At the HSE06 level, tetragonal potassium lanthanum platinum oxide (KLa2PtO5) (P4/mbm) shows a calculated least direct gap of 1.31 eV.
At the DD-RSH-CAM level, hexagonal K3SmGa3B12S12I (P6_322) (structure from r2SCAN relaxation) (remark: 4f levels left out) shows a calculated least direct gap of 4.36 eV. As measured, K3SmGa3B12S12I (P6322) has an optical gap of 2.35 eV (diffuse reflectance).
According to HSE06, AlGe (Pbca) has a calculated least direct gap of 1.10 eV.
According to HSE06, Ba2SiS4 (Pnma) has a calculated least direct gap of 4.10 eV.
At the r²SCAN+rVV10 level, monoclinic Li2In2GeSe6 (Cc) shows a calculated least direct gap of 1.63 eV. Experiment gives it a band gap of 2.3 eV (powder).
According to HSE06, α-Cs2MoO4 (Pnma) has a calculated least direct gap of 6.18 eV.
At the r²SCAN level, orthorhombic rubidium ruthenium oxide (Rb2RuO4) (Pnma) shows a calculated least direct gap of 1.37 eV.
At the HSE06 level, SrPd4As6 (C2/c) shows a calculated least direct gap of 0.14 eV, a calculated band gap with spin-orbit coupling of 0.05 eV and a calculated least direct gap with spin-orbit coupling of 0.15 eV.
According to HSE06, rhombohedral lithium bismuth manganese oxide (LiBi2MnO6) (R3) has a calculated least direct gap of 1.35 eV and a calculated band gap with spin-orbit coupling of 1.29 eV.
At the r²SCAN+rVV10 level, orthorhombic strontium calcium lead sulfide (SrCa2PbS4) (Imma) shows a calculated least direct gap of 2.91 eV and a calculated band gap with spin-orbit coupling of 2.51 eV.
According to HSE06, monoclinic iron titanium oxide (Fe4Ti2O9) (Cc) has a calculated least direct gap of 1.56 eV.
At the HSE06 level, PdB2S4O16 (P-1) shows a calculated least direct gap of 3.67 eV and a calculated band gap with spin-orbit coupling of 3.64 eV.
At the HSE06 level, monoclinic sodium protactinium uranium oxide (Na2PaUO6) (P2_1/c) shows a calculated least direct gap of 3.89 eV.
According to HSE06, monoclinic uranium titanium iodide (UTiI6) (C2/m) has a calculated least direct gap of 1.40 eV.
At the HSE06 level, orthorhombic cesium magnesium gold arsenide (Cs2MgAuAs) (Cmcm) shows a calculated least direct gap of 0.33 eV and a calculated band gap with spin-orbit coupling of 0.37 eV.
According to HSE06, K3Ca(AsO4)2 (C2/m) has a calculated least direct gap of 2.81 eV.
At the r²SCAN+rVV10 level, triclinic gold tin fluoride (Au2SnF8) (P-1) shows a calculated least direct gap of 1.96 eV and a calculated band gap with spin-orbit coupling of 1.81 eV.
At the HSE06 level, rhombohedral K2Ti(BO3)2 (R-3m) shows a calculated least direct gap of 3.61 eV and a calculated band gap with spin-orbit coupling of 3.61 eV.
At the HSE06 level, orthorhombic K2IrCl5·H2O (Pnma) shows a calculated least direct gap of 3.42 eV, a calculated band gap with spin-orbit coupling of 3.24 eV and a calculated least direct gap with spin-orbit coupling of 3.24 eV.
At the HSE06 level, orthorhombic rubidium cerium bromide (RbCe2Br7) (Cmmm) shows a calculated least direct gap of 4.40 eV.
At the HSE06 level, triclinic Li2C2N8·2H2O (P-1) shows a calculated least direct gap of 5.77 eV and a calculated band gap with spin-orbit coupling of 5.55 eV.
At the HSE06 level, triclinic sodium cadmium palladium chloride (Na2CdPdCl6) (P1) shows a calculated least direct gap of 2.81 eV and a calculated band gap with spin-orbit coupling of 2.65 eV.
According to MS2, trigonal RbAg2SbS4 (P3_221) has a calculated least direct gap of 1.03 eV.
According to HSE06, monoclinic bismuth indium aluminum selenide (BiIn2AlSe6) (C2/c) has a calculated least direct gap of 1.99 eV, a calculated band gap with spin-orbit coupling of 1.59 eV and a calculated least direct gap with spin-orbit coupling of 1.74 eV.